Formula & Space group & Case & Method & Remark & Result & observed \\
\hline
Sn$_3$AsSe$_2$ & I4/mmm & - & r²SCAN+rVV10 & metallic, and in good metals electrons carry most of the heat & K/G 2.05; P-wave velocity V$_P$ 3.87 km/s; transverse elastic wave velocity v$_t$ 2.10 km/s; average acoustic velocity 2.35 km/s; Debye temperature 237 K; κ$_{ph}$,min 0.52 W m-1 K-1 & - \\
TiS$_2$ & R$\bar{3}$m & - & r²SCAN and r²SCAN+rVV10 & - & high-frequency dielectric constant 14.3; phonon contribution to the static permittivity 71.7; RI 3.78; refractive index anisotropy (Δn) 1.905; optical reflectivity at photon energies below E$_g$ 0.338; electronic polarizability volume 12.4 Å³ per formula unit & TiS2 (P-3m1): electronic permittivity = 13.7 (in the basal plane, infrared reflectivity), refractive index = 3.79 (at 589 nm, only one index listed) \\
C$_8$H$_{12}$ClNO$_6$ & P$\bar{1}$ & - & r²SCAN+rVV10 shifted to the HSE06 gap & - & zero-frequency electronic refractive index 1.71; high-frequency dielectric constant 2.91; real refractive index (589 nm) 1.74; Δn (long-wavelength limit) 0.243; Δn at 589 nm 0.273; Abbe value 31 & - \\
Co2NiSn3 & C2/m & on the lattice of Co2NiAl3 & DFT-PBEsol & - & wavenumber of the lowest-lying optical phonon at the Brillouin zone centre (negative if imaginary) 77.32 cm^-1 & - \\
InGaN$_2$ & I$\bar{4}$2d & holes & r²SCAN+SOC & The undoped crystal's own electrons and holes change the coefficient by 10 μV/K or more up to 10¹⁹ per cm³ at 900 K, and the second set's often at heavier doping and lower temperature too. Those values hang on the gap, and on giving electrons and holes the same relaxation time. r2SCAN usually makes a gap too narrow. HSE06 gives these bands a gap of 1.50 eV & thermopower at 600 K for a doping level of 1e+18 cm⁻³ 713 μV K⁻¹; thermopower at 600 K for a doping level of 1e+19 cm⁻³ 517 μV K⁻¹; thermopower at 600 K for a doping level of 1e+20 cm⁻³ 322 μV K⁻¹; thermopower at 600 K for a doping level of 1e+21 cm⁻³ 144 μV K⁻¹ & - \\
Zn2(BO3)Cl & R-3c & - & DFT-r2SCAN & - & mean Zn Bader volume 11.3 Å3; mean B Bader volume 1.7 Å3; mean O Bader volume 16.5 Å3; mean Cl Bader volume 35.0 Å3 & - \\
InP/In$_{0.875}$Ga$_{0.125}$As$_{0.125}$P$_{0.875}$ on GaP$_{0.375}$Sb$_{0.625}$(001) & - & - & HSE06+SOC & - & conduction band offset of the second layer with respect to the first layer -0.046 eV; valence band offset of the first layer with respect to the second layer -0.061 eV; calculated bandgap of the first layer 1.393 eV; calculated bandgap of the second layer 1.286 eV & - \\
LaPO4 & P21/c & - & AM05 & - & calculated minimum vertical gap between the valence and conduction bands 4.75 eV & optical gap = 8.0 eV (host exciton creation energy near 10 K) \\
CoNi$_4$Pd$_3$ & I4/mmm & - & r²SCAN+SOC & - & Co orbital moment for magnetization along the c axis 0.076 μ_B; Ni orbital moment for magnetization along the c axis 0.066 μ_B; orbital contribution to the Co magnetic moment with spins oriented along the a axis 0.079 μ_B; orbital contribution to the Ni magnetic moment with spins oriented along the a axis 0.067 μ_B & - \\
PuSb & P4/mmm & - & r²SCAN+rVV10 & - & abs(m$_{spin}$) on Pu (SOC) 5.05 μ_B & - \\
Ag2CdSiSeTe3 & Cm & - & GW (G0W0 from r²SCAN) & - & calculated energy gap 1.11 eV & - \\
Ag$_2$CuFeF$_7$ & C2/c & - & r²SCAN+U & without LO-TO splitting & highest Γ-point phonon frequency 569 cm^-1 & - \\